Within DFT-PBEsol, aluminum phosphate (AlPO4) (space group I-4) (remark: without LO-TO splitting) is found to have a maximum zone-center phonon frequency (no LO-TO splitting) of 1087 cm⁻¹.
Al2Ba3Ge2 (space group Immm) was studied in r2SCAN, from the optical spectrum, where its plasma frequency ω_p of the free electrons equals 2.03 eV.
Within linear response in r2SCAN, Nb2GeB2 (space group P-6m2) is found to have a λ_ep of 0.40.
Within r2SCAN+rVV10, 1T-CCl2Gd2 is found to have a ρ_calc of 5.88 g/cc, an energy relative to competing phases of 13 meV atom⁻¹ and a cohesive energy per atom of 5.55 eV per atom.
Within r2SCAN+D3, Cd3H4O5 (space group P-3m1) is found to have a ρ_calc of 5.58 g/cc and an energy relative to competing phases of 23 meV atom⁻¹.
Within Boltzmann equation in PET-MAD, on a structure that the potential relaxed and DFT didn't, KNaTe (space group Pnma) (temperature: 300) is found to have a mean LTC at 300 K (phonon Boltzmann equation, machine-learned force field) of 1.24 W/mK, a κ_L along the highest-κ_L direction (BTE, MLIP, 300 K) of 1.43 W/mK, a min. principal κ_L (300 K, BTE, MLIP) of 1.13 W/mK, a lattice thermal conductivity anisotropy ratio κ_max/κ_min at 300 K (BTE, machine-learned potential) of 1.27, an isotropic average of κ_l at 300 K in the absence of isotopic disorder (MLFF-based Boltzmann transport calculation) of 1.25 W/mK and a mean frequency-normalised phonon linewidth at 300 K from MLIP-based Boltzmann transport of 3.0 %.
BaFInO2 (space group P-6m2) was studied in DFT-HSE06, where its computed minimum direct energy gap equals 4.11 eV.
Within r2SCAN+rVV10, AsCdMg5 (space group P4/mmm) is found to have a width of the energy window where the principal components of Re ε differ in sign of 0.00 eV, a C*_ab of 2, a L* of 83, an a* value of -2, a b* (yellowness/blueness) of -1 and a lowest principal plasma energy of 5.42 eV.
Within revPBE+D3(BJ), ZnGeN2 (space group P3m1) (on the lattice of ZnSiN2) is found to have a computed band gap of 0.00 eV. In the lab, unstrained ZnGeN2 (Pna21) shows a band gap of 3.42 eV (powder).
Within vdW-DF-cx, BaNa2S4Sn (space group I-42m) is found to have a volume of 26.1 Å³ per atom.
Within DFT-PBEsol, Be2CoCu (space group I4/mmm) is found to have a ρ_calc of 6.59 g/cc and a D(E_F) of 0.49 per eV per atom.
Within DFT-PBEsol, rutile titanium dioxide (space group P42/mnm) is found to have an average high-frequency dielectric constant of 7.957 and a polarization-averaged long-wavelength refractive index of 2.821. Measurements on it find an electronic permittivity of 7.37 (rutile, weighted mean over directions) and a refractive index of 2.616 (rutile, at 589 nm, lower of two principal indices).
C4MoNbZr2 (space group P-6m2) was studied in DFT-r2SCAN, where its computed band gap equals 0.00 eV.
Within PBEsol, harmonic, Ga2RuSn (space group P42/mnm) is found to have a lowest Γ-point optical phonon frequency (PBEsol, negative if imaginary) of -22 cm⁻¹, a PBEsol wavenumber of the highest mode at q = 0 with no LO-TO correction of 299 cm⁻¹, a PBEsol-calculated frequency of the lowest-lying cell-doubling phonon (negative for an unstable mode) of -18 cm⁻¹, a most negative imaginary-mode wavenumber calculated with the PBEsol functional (0 if none) of -22 cm⁻¹ and a highest phonon frequency calculated with PBEsol of 300 cm⁻¹.
BEuPd3 (space group Pm-3m) was studied in DFT-r2SCAN, where its largest atomic magnetic moment equals 6.71 Bohr magnetons, its spontaneous magnetization equals 0.00 T, its magnitude of the spin polarization at the Fermi level equals 0.0 % and its E(lowest non-FM order) − E(FM) equals -12 meV per magnetic atom.
Within DFT-r2SCAN, dicalcium nitride (Ca2N) (space group P-3m1) is found to have a ρ_calc of 2.17 g/cc, a cohesive energy per atom of 3.88 eV per atom and a D(E_F) of 0.25 per eV per atom.
Within r2SCAN+rVV10, from the optical spectrum, In2Sc3Se4 (space group P-3m1) is found to have a plasma frequency ω_p of the free electrons of 3.31 eV.
Within PBE+D3(BJ), a free-standing 2D crystal of Sb2Se2Te (space group R-3m) (1 monolayer) is found to have a cleavage energy E_cl of 0.43 J m⁻².
Within DFT-HSE06, rubidium germanium chloride (RbGeCl3) (space group P21/m) is found to have a computed band gap of 4.60 eV. Measurements on RbGeCl3 (P21/m) find an optical gap of 3.9 eV (powder, UV-visible absorption edge).
Within DFT-PBEsol, ordered Ti0.5Hf0.5C (space group P4/mmm) is found to have a ⟨ρλ⟩ (orientational average) of 24.79 10⁻¹⁶ Ω m², a resistivity–mean free path product in the basal plane of 25.31 10⁻¹⁶ Ω m², a c-axis resistivity–mean free path product of 23.82 10⁻¹⁶ Ω m², a Hill-averaged Poisson ratio of 0.205, a speed of sound (longitudinal, polycrystalline) of 7.309 km s⁻¹ and a v_t (polycrystal) of 4.454 km s⁻¹.
LaPaO4 (space group P4/mmm) was studied in DFT-r2SCAN, where its ρ_calc equals 8.57 g/cc, its energy relative to competing phases equals 41 meV atom⁻¹ and its cohesive energy per atom equals 7.56 eV per atom.
Within DFT-r2SCAN, AsPdU (space group P63/mmc) is found to have a ρ_calc of 10.97 g/cc, an energy relative to competing phases of 14 meV atom⁻¹ and a D(E_F) of 0.12 per eV per atom.
Within r2SCAN+rVV10, AlCs2S4Sc (space group I-4) is found to have a net magnetic moment μ of 0.00 Bohr magnetons per atom.
As3Ba2FMn3 (space group P4/mmm) was studied in r2SCAN+rVV10, where its volume equals 22.3 Å³ per atom.